Computed values

SrGd2O4 [Fd-3m], at 600 K; r²SCAN; lattice thermal conductivity: 5.7 W m-1 K-1; lattice thermal conductivity without isotope scattering: 5.7 W m-1 K-1; polycrystalline lattice thermal conductivity (100 nm grain size): 3.4 W m-1 K-1; phonon thermal diffusivity D<sub>ph</sub>: 2.5 mm²/s; isochoric heat capacity per unit volume: 2.28 MJ/(m³ K); specific-heat-weighted anharmonic phonon linewidth in percent of frequency: 4.5
LiThPdIn [F-43m]; r²SCAN; E above hull: 52 meV atom⁻¹; cohesive energy E<sub>c</sub>: 4.11 eV per atom; density: 9.23 g/cm^3; formation energy per atom including spin-orbit coupling: -0.618 eV per atom
CuPt-type InGaP<sub>2</sub>, (01-18) face, P termination above InGaP, from the bulk band edges; r²SCAN; surface IP: 5.4 eV
B<sub>0.648</sub>N<sub>0.352</sub>:H glass (12 at.% H, ρ = 2.640 g/cm³); r²SCAN+rVV10 (remark: a learned potential made the glass; this method failed its lab check; its conductivities tend to be low); Allen–Feldman thermal conductivity κ<sub>AF</sub> at T = 100 K: 0.488 W m-1 K-1; Allen–Feldman thermal conductivity κ<sub>AF</sub> at T = 150 K: 0.900 W m-1 K-1; Allen–Feldman thermal conductivity κ<sub>AF</sub> at T = 200 K: 1.30 W m-1 K-1; Allen–Feldman thermal conductivity κ<sub>AF</sub> at T = 250 K: 1.64 W m-1 K-1; Allen–Feldman thermal conductivity κ<sub>AF</sub> at T = 400 K: 2.34 W m-1 K-1; Allen–Feldman thermal conductivity κ<sub>AF</sub> at T = 500 K: 2.60 W m-1 K-1
hexagonal Li3P [P63/mmc], interstitial Li; r²SCAN with HSE06 band edges; ε(0/1+) − E<sub>v</sub>: 1.27 eV; E<sub>c</sub> − ε(0/1+): 0.04 eV
potassium hexabromoosmate [I4/mmm], 189Os Mössbauer spectrum; r²SCAN+rVV10; isomer shift δ at the Os site referred to the iridium-189 source: 1.01 mm/s
Rh<sub>2</sub>NiSn [Fm-3m], (110) face, t<sub>film</sub> = 4.3 Å; HSE06; net magnetization: 0.6 Bohr magnetons per atom
Be<sub>3</sub>HgS<sub>3</sub>Se [P3m1]; r²SCAN; lowest zone-centre optic mode frequency (negative when imaginary): 39.17 cm^-1
neptunium tetrachloride [I4<sub>1</sub>/amd], (100) face, Cl termination above NpCl<sub>2</sub>; r²SCAN+rVV10; E<sub>surf</sub>: 0.2 J/m²
magnesium germanium nitride [R-3m]; HSE06; calculated E<sub>g</sub>^dir: 4.25 eV; vs expt.: MgGeN2 (Pna21): band gap 4.28 eV (film, optical transmittance)
phosphorus [Pa-3], at 6 GPa; HSE06+D3(BJ); volume per atom: 13 Å³ per atom; vs expt.: P (Cmce) at ambient pressure: volume 19.03 Å³/atom (293 K, diffraction)
Ge<sub>2</sub>H<sub>6</sub>O<sub>2</sub>Te [Cmcm]; HSE03 (remark: doubtful); harmonic average of the effective mass of holes over crystal directions: 2.630 m_e
Sr<sub>2</sub>SnBiP [P2<sub>1</sub>/m]; r²SCAN+rVV10; elastic tensor component C<sub>44</sub>: 20.3 GPa; elastic tensor component C<sub>55</sub>: 12.8 GPa; elastic tensor component C<sub>66</sub>: 8.8 GPa; elastic tensor component C<sub>15</sub>: 6.6 GPa; elastic tensor component C<sub>25</sub>: -0.8 GPa; elastic tensor component C<sub>35</sub>: 0.2 GPa
WMn<sub>3</sub>B<sub>4</sub> [Pm]; r²SCAN; electronic density of states N(E<sub>F</sub>) with SO coupling: 0.24 per eV per atom; cohesive energy with SOC: 5.69 eV per atom
Co2Rh3Pt4 [C2/m]; r²SCAN; electronic density of states N(E<sub>F</sub>) with SO coupling: 0.94 per eV per atom; cohesive energy with SOC: 5.13 eV per atom
HIO3 [P212121]; r²SCAN+rVV10 and r²SCAN; position of the strongest Raman peak: 758 cm^-1; area percentage of the strongest Raman peak: 21; absolute Raman efficiency of the dominant peak: 1200 ×10⁻⁹ per cm per sr; Raman scattering efficiency integrated over the whole spectrum: 5700 ×10⁻⁹ per cm per sr; orientationally averaged clamped-ion permittivity: 4.08